NbRh [#123], strained +2.4% in shear between [100] and [001]; HISS; calculated electronic band gap 0.0 eV; vs expt.: unstrained NbRh (L1_0, P4/mmm): band gap 0 eV (a metal, no gap)
Rb2ScPuS4 [#10]; HSE; calculated electronic band gap 2.2 eV
BeGeN2 [I-42d], +2.4% biaxial strain in the (001) plane; DFT-LDA; calculated electronic band gap 2.9 eV; vs expt.: unstrained BeGeN2 (Pmc21): band gap 4.9 eV (powder, diffuse reflectance)
Cd4SSe2Te [Amm2]; GLLB-SC; calculated electronic band gap 0.8 eV
LiZnAsS4 [#82]; r²SCANh; calculated electronic band gap 3.0 eV
NaBr7 [#2]; HSE; calculated electronic band gap 2.5 eV
Ca2InS4 [#2]; HSE; calculated electronic band gap 2.7 eV
Sr3CoC3P2N [#6]; GW (G0W0 from PBEsol); calculated electronic band gap 1.0 eV
magnesium pyroborate (Mg2B2O5) [#2]; HSE; calculated electronic band gap 7.2 eV
NaLiZrSe3 [#11]; HSE; calculated electronic band gap 1.9 eV
LiBiCuSbS4 [Pmn21]; HSE; calculated electronic band gap 1.6 eV
Ca2RhIr3Sb4 [#115]; HSE; calculated electronic band gap 0.0 eV
CaSn2O4 [Imma]; HSE; calculated electronic band gap 2.4 eV
BaNb2F12 [#1]; HSE; calculated electronic band gap 6.9 eV
InGaAl2N4 [#12], 7.5 GPa; HSE; calculated electronic band gap 3.6 eV
Gd2PdPt3Sn2 [#156]; HSE; calculated electronic band gap 0.0 eV